| compound | symmetry | system | functional | remark | result | experiment |
|---|---|---|---|---|---|---|
| ZrCu3As2 | P-3m1 | - | DFT (r2SCAN) | - | net magnetization 0.00 μ_B/atom | - |
| Bi2Hg3Se2Cl8 | C2/m | - | r2SCAN, of the electrons alone, at long wavelengths | - | refractive index (RI) 2.177; birefringence Δn 0.194 | - |
| TiCd | P4/nmm | - | PET-OMAD-S (machine-learned potential) | - | mean atomic volume 18.2 Å³ per atom | volume 18.88 Å³/atom (diffraction) |
| Cs3Ag3As2 | R-3m | - | DFT (PBEsol) | - | formation energy from the elements -0.34 eV atom⁻¹ | - |
| BaFeTe2O6 | R-3 | - | the learned potential PET-OMATPES, at its own relaxed structure and not DFT's | - | equilibrium volume predicted by a machine-learned interatomic potential 16.38 Å³ per atom; MLFF-predicted E_form after MLFF relaxation -1.397 eV atom⁻¹; MLIP energy above competing phases (MLIP-relaxed structures) 313 meV/atom | - |
| PbBiAlTe4 | P-3m1 | - | r2SCAN+rVV10 | - | mass density 6.50 g/cm³; cohesion energy 3.11 eV atom⁻¹; DOS(E_F) 0.108 per eV per atom | - |
| cubic BAs | F-43m | - | PET-OMAD-S (machine-learned potential) | without LO-TO splitting | highest Γ-point phonon frequency 688 cm-1 | highest zone-centre phonon 697.7 cm⁻¹ (zinc blende, single crystal, Raman spectroscopy) |
| ScHfN2 | R-3m | - | DFT (PBEsol) | - | mass density 9.28 g/cm³; DOS(E_F) 0.22 per eV per atom | - |
| cubic KTaO3 | - | under biaxial strain of +1% in the (001) plane | DFT (r2SCAN) | - | mean atomic volume 13.0 Å³ per atom | unstrained KTaO3 (Pm-3m): volume 12.69 Å³/atom (298 K, diffraction) |
| K2NiF4-type Ca2GeO4 | I4/mmm | - | hybrid DFT (HSE06) | - | calculated E_gap 5.18 eV | - |
| rhombohedral InSe | - | - | r2SCAN+rVV10 | - | mass density 5.47 g/cm³; decomposition energy ΔE_d (compound minus competing phases) -42 meV/atom; cohesion energy 3.33 eV atom⁻¹ | density 5.53 g/cm³ (rhombohedral) |
| CdGeTeO6 | P312 | - | a calculation of effective masses (r2SCAN on HSE06's structure, without spin-orbit coupling) | - | smallest principal effective mass of holes 2.21 m₀; hole effective mass in the heaviest direction 4.16 m₀; energy separation to the next band at the valence band maximum 0.17 eV; minimum interband spacing to the next-higher band over near-edge electron states 3.80 eV; minimum VB1–VB2 splitting over states near the VBM 0.02 eV | - |
| AgCuAl2 | Fm-3m | in the unit cell of RhCuAl2 | DFT (LDA) | - | near-Fermi-level density of states (DOS, window half-width ≈ 0.2 eV) 0.313 states/eV per atom; average electron speed at the Fermi level 8.193 10⁵ m/s; elastic stiffness c11 172.5 GPa; elastic stiffness c12 209.9 GPa; elastic stiffness c44 46.62 GPa | - |
| ordered Cs0.5K0.5USi2O7 | Amm2 | - | DFT (r2SCAN) | - | maximum local magnetic moment 0.89 μ_B; saturation magnetization 0.00 T; min(E_non-FM) − E_FM -7 meV per magnetic atom | - |
| ZnCrF6 | R-3 | - | r2SCAN+U | - | mass density 4.02 g/cm³; decomposition energy ΔE_d (compound minus competing phases) -42 meV/atom | - |
| NaZnScTe3 | Cmcm | - | r2SCAN+rVV10 | - | hole effective mass in the heaviest direction 4.61 m₀; energy separation to the next band at the valence band maximum 0.02 eV; minimum interband spacing to the next-higher band over near-edge electron states 0.02 eV; minimum VB1–VB2 splitting over states near the VBM 0.00 eV | - |
| In3Ga3As2P3Sb | Pm | - | PET-OMat-S (machine-learned potential) | - | bulk modulus 55 GPa | - |
| LaPtH5 | Amm2 | - | DFT (r2SCAN) | - | net magnetization 0.00 μ_B/atom | - |
| CaZn | Pm-3m | - | PBEsol, at 300 K with vibrations | - | PBEsol volume at room temperature including vibrational effects 24.07 Å³ per atom | - |
| Cd3HgZn2Te6 | P3m1 | pressure: 4.5 GPa | DFT (PBE) | - | directionally averaged hole effective mass (harmonic mean) 0.172 m₀ | - |
| Ba2MnO3 | C2/c | - | DFT (r2SCAN) | - | maximum spin polarization of the current over all directions 0.0 %; maximal altermagnetic spin-splitting energy 0.00 eV; mean altermagnetic spin-splitting energy ⟨ΔE⟩ 0.000 eV; energy by which the lowest altermagnetic ordering is favored over its best non-AM competitor -2.9 meV per magnetic atom | - |
| PbHgTe2 | R3m | 2D sheet, 1 monolayer | r2SCAN+D3(BJ) | - | cleaving energy 0.27 J/m2 | - |
| AgHfBS4 | Cmcm | - | hybrid DFT (HSE06) | - | calculated direct band gap 0.91 eV | - |
| zinc-blende AlAs | F-43m | -1.5% [110] uniaxial strain | GW (G₀W₀@PBE) | - | calculated E_g^dir 2.671 eV | unstrained AlAs (zincblende, F-43m): smallest direct gap 3.03 eV (300 K, excitonic gap, photoluminescence) |
| rhombohedral LaFeO3 | R-3c | - | r2SCAN linear response, Monte Carlo | - | antiferromagnetic ordering temperature T_N from linear-response exchange parameters 690 K | LaFeO3 (orthoferrite, Pnma): Néel temperature 740 K (canted antiferromagnet, printed as Tc) |
| Cs2AgSbCl6 double perovskite | Fm-3m | - | HSE06@PBE | - | calculated E_gap 2.18 eV | - |
| Hg2SiTe4 | I-42m | - | r2SCAN+rVV10 | - | E_exf 21.6 meV/Å^2 | - |
| CuC4N3 | P1 | - | DFT (r2SCAN) | - | electronic part of the relative permittivity at the r²SCAN level 3.99 | - |
| TiMoP2 | P-6m2 | - | DFT (PBEsol) | - | calculated E_gap 0.00 eV | - |
| CsPdCl3 | Pm-3m | - | r2SCAN+rVV10 | - | maximum local magnetic moment 0.74 μ_B; saturation magnetization 0.00 T | - |
| polar orthorhombic ZrO2 | - | under biaxial strain of +1% in the (100) plane | DFT (PBEsol) | - | distance from O to its farthest first-shell neighbor 2.267 Å; strain perpendicular to the (100) plane -0.707 % | - |
| LaMg2Pt2 | I4/mmm | element: La | PET-MAD, harmonic (on a structure that the potential relaxed and DFT didn't) | - | MLIP-predicted lowest ω_opt(Γ) (< 0 if imaginary) 74 cm-1; highest zone-centre mode wavenumber from an ML force field neglecting LO/TO splitting 331 cm-1; phonon ω_min over cell-doubling q (ML potential, < 0 if imaginary) 30 cm-1; MLIP minimum phonon frequency ω_min (negative if imaginary, otherwise 0) 0 cm-1; MLIP maximum phonon frequency 347 cm-1; MLIP-predicted mean phonon wavenumber 150 cm-1 | - |